Simulation summary

| Crystal | Symmetry | System | Functional | Cell volume per atom [Å3/atom] | experiment |
|---|---|---|---|---|---|
| trigonal BiGeAsO6 | P312 | - | r2SCAN | 11.8 | - |
| orthorhombic Sc3CoC4 | Immm | - | PBEsol | 10.8 | volume = 11.11 Å³/atom (293 K, diffraction) |
| cubic monocalcium gallate | Fd-3m | - | HSE06 | 11.7 | CaGa2O4 (P21/c): volume = 13.29 Å³/atom (diffraction) |
| filled skutterudite EuFe4P12 | - | - | r2SCAN | 13.9 | - |
| Co3Cl | I4/mmm | - | PBE | 16.2 | - |
| iridium | - | +3% biaxial strain parallel to (001) | PBEsol | 14.6 | unstrained Ir (Fm-3m): volume = 14.15 Å³/atom (diffraction) |
| tetragonal cobalt metaborate | I-4 | - | r²SCAN+U | 8.4 | - |
| rhombohedral Sb | R-3m | - | PBE+SOC | 32.2 | volume = 30.20 Å³/atom (diffraction) |